Hg$_2$TeCl$_3$ [No. 14] / r2SCAN+D4 / mass per unit volume: 6.21 g/cm^3 / energy above the convex hull of competing phases: 6 meV atom⁻¹
MnAl$_2$ [No. 63] / rMS-RPBEl (remark: not the ground state) / electronic density of states near the Fermi level (within about 0.4 eV): 0.454 states/eV per atom / DOS spin polarization near E$_F$: -37.08 % / largest atomic spin magnetic moment: 2.347 Bohr magnetons
Ac$_3$UO$_6$Cl$_3$ [No. 176] / r2SCAN / V/N: 18.5 Å³ per atom
MnCo3Ge2 [P-3m1] / r2SCAN / shear modulus μ: 66 GPa
Ti$_2$MnRh$_2$CuGa$_2$ [No. 115], neutral manganese antisite on the gallium site (MnGa), 32-atom cell / PBEsol / electronic density of states near the Fermi level (within about 0.4 eV): 0.481 states/eV per atom / DOS spin polarization near E$_F$: 6.71 % / cell spin magnetic moment: 3.943 Bohr magnetons / largest atomic spin magnetic moment: 3.353 Bohr magnetons
Na$_2$Rh$_2$NpS$_6$ [No. 12] / r2SCAN / number of electrons in occupied 4d states per Rh atom: 7.8 / centre of gravity of the occupied Rh 4d states with respect to the top of the valence band: -2.64 eV / number of electrons in occupied 6d states per Np atom: 2.4 / number of electrons in occupied 5f states per Np atom: 4.0 / centre of gravity of the occupied Np 5f states with respect to the top of the valence band: -0.51 eV / number of electrons in occupied 3p states per S atom: 4.5
BiSiTe$_3$ [No. 162], tellurium vacancy (VTe) / r2SCAN+rVV10 with HSE06 band edges (remark: further charges may be stable) / (2+/0) charge transition level above the VBM: 0.09 eV / (2+/0) charge transition level below the CBM: 1.09 eV / (0/2-) charge transition level above the VBM: 0.73 eV / (0/2-) charge transition level below the CBM: 0.45 eV
Sr$_2$Cu$_{15}$Zn$_2$ [No. 166] / r2SCAN / V/N: 14.3 Å³ per atom
Rh2SnSb [Pmc21] / r2SCAN / (ρλ)_max (worst transport axis): 55.1 ×10⁻¹⁶ Ω m²
Y2Co(SO4)2(TeO3)2 [P-1] / r2SCAN+U / stiffness coefficient c$_{11}$: 104 GPa / stiffness coefficient c$_{12}$: 22.6 GPa / stiffness coefficient c$_{13}$: 38.8 GPa / stiffness coefficient c$_{22}$: 104 GPa / stiffness coefficient c$_{23}$: 37.3 GPa / stiffness coefficient c$_{33}$: 79.8 GPa
Lu$_2$TiO$_5$ [No. 15] / r2SCAN / shear modulus μ: 65.7 GPa / Young's modulus (Y): 174 GPa / Poisson ratio: 0.32 / mass per unit volume: 7.91 g/cm^3 / bulk modulus: 159 GPa / A^U: 0.67
Sr2NiO4 [Fd-3m], (100) surface, ending in half a plane of Sr over 2 O / r2SCAN / workfunction: 4.61 eV
LiNdSe$_2$ [No. 166], arsenic-for-selenium substitution (AsSe) / the study of a defect (r2SCAN+rVV10, against HSE06's band edges, with one trapped carrier's self-interaction removed) / ΔH$_f$ of the defect at E$_F$ = E$_{VBM}$ + E$_g$/2 in its most favorable growth limit: 1.22 eV
VNi$_{15}$Ge$_4$ [No. 123] / r2SCAN / energy width ΔE of the hyperbolic window: 0.00 eV / average interband dielectric loss factor ε″ over the 800–2500 nm band: 59
CaAuGaAl$_2$ [No. 107] / r2SCAN / DOS at E$_F$: 0.31 per eV per atom
thorium triselenide (ThSe$_3$) [No. 11], holes / r2SCAN + spin-orbit coupling (remark: The undoped crystal's own electrons and holes change the coefficient by 10 μV/K or more up to 10¹⁸ per cm³ at 900 K, and the second set's often at heavier doping and lower temperature too. Those values hang on the gap, and on giving electrons and holes the same relaxation time. r2SCAN usually makes a gap too narrow. HSE06 gives these bands a gap of 2.04 eV) / 900 K Seebeck coefficient when doped to 1e+18 carriers per cubic centimeter: 736 uV/K / 900 K Seebeck coefficient when doped to 1e+19 carriers per cubic centimeter: 580 uV/K / 900 K Seebeck coefficient when doped to 1e+20 carriers per cubic centimeter: 382 uV/K / 900 K Seebeck coefficient when doped to 1e+21 carriers per cubic centimeter: 188 uV/K
WAg [No. 221], at 12 GPa / MACE-MPA-0 (machine-learned potential) (remark: without LO-TO splitting) / highest-frequency Γ mode without LO–TO splitting: 177 1/cm
Ca$_2$Rh$_3$Ir [No. 166] / r2SCAN / E$_f$: -0.47 eV per atom
NiGa$_2$GeO$_6$ [No. 15] / r2SCAN+U shifted to the HSE06 gap / absorption threshold for vertical transitions at α = 1 μm⁻¹: 4.20 eV / calculated onset energy in excess of the band gap E$_g$: 0.62 eV / absorption threshold for vertical transitions at α = 10 μm⁻¹: 5.35 eV / α at 589 nm (direct transitions only): 0.00 per μm / ideal PCE at 0.5 μm absorber thickness (direct transitions only): 0.1 %
BaSrMgF$_6$ [No. 163] / r2SCAN shifted to the HSE06 gap / long-wavelength index of refraction: 1.42 / ε$_{inf}$: 2.01 / n at 589 nm: 1.42 / Δn (long-wavelength limit): 0.014 / birefringence (λ = 589 nm): 0.014 / V-number: 98
NiPd$_3$As$_2$ [No. 72] / r2SCAN / avg. Bader vol. (Ni): 10.6 Å^3 / avg. Bader vol. (Pd): 16.6 Å^3 / avg. Bader vol. (As): 15.7 Å^3
Lu$_6$Mn$_{23}$ [No. 225] / r2SCAN / lutetium site moment: 0.12 Bohr magnetons
UNi2Ge2 [I4/mmm] / r2SCAN / V/N: 16.1 Å³ per atom [measured: volume = 15.96 Å³/atom (diffraction)]
SrRuAl$_2$ [No. 63] / MACE-MPA-0 (machine-learned potential) / E$_f$: -0.37 eV per atom
MgBe$_2$Se$_3$ [No. 36] / r2SCAN / mass per unit volume: 3.89 g/cm^3 / energy above the convex hull of competing phases: 34 meV atom⁻¹ / cohesion energy: 3.90 eV per atom
Nb$_{13}$Au$_3$ [No. 47] / r2SCAN / ε$_2$ at 3 eV excluding the intraband (Drude) term: 15 / ε$_2$ at 5 eV excluding the intraband (Drude) term: 11
ThPb [I41/amd], (112) surface / r2SCAN / workfunction: 3.67 eV
Y4PdSi3 [Pmm2] / r2SCAN / E$_f$: -0.88 eV per atom
HfAuAl$_2$ [No. 123] / r2SCAN / ε$_2$ at 0.5 eV excluding the intraband (Drude) term: 21 / ε$_2$ at 0.75 eV excluding the intraband (Drude) term: 18 / ε$_2$ at 1 eV excluding the intraband (Drude) term: 17 / ε$_2$ at 1.25 eV excluding the intraband (Drude) term: 18 / ε$_2$ at 1.5 eV excluding the intraband (Drude) term: 19 / ε$_2$ at 2 eV excluding the intraband (Drude) term: 18
cubic indium phosphide [No. 216], carbon–zinc complex (CP–ZnIn) / HSE06 (remark: C_P–Zn_In(+2) can rearrange into a lower defect; the host may rearrange around C_P–Zn_In(+2)) / binding energy E$_b$ for Fermi level at the valence band maximum (> 0 is attractive): 0.28 eV
double perovskite LiLa$_2$ReO$_6$ / r2SCAN / Li-projected ⟨ω$_{ph}$⟩: 330 1/cm / La-projected ⟨ω$_{ph}$⟩: 124 1/cm / Re-projected ⟨ω$_{ph}$⟩: 183 1/cm / O-projected ⟨ω$_{ph}$⟩: 394 1/cm
Cs$_2$Li$_2$TiO$_4$ [No. 2], holes / r2SCAN + spin-orbit coupling (remark: The holes are so heavy that they may hop rather than move in bands, which the calculation assumes) / 900 K Seebeck coefficient when doped to 1e+18 carriers per cubic centimeter: 817 uV/K / 900 K Seebeck coefficient when doped to 1e+19 carriers per cubic centimeter: 618 uV/K / 900 K Seebeck coefficient when doped to 1e+20 carriers per cubic centimeter: 420 uV/K / 900 K Seebeck coefficient when doped to 1e+21 carriers per cubic centimeter: 223 uV/K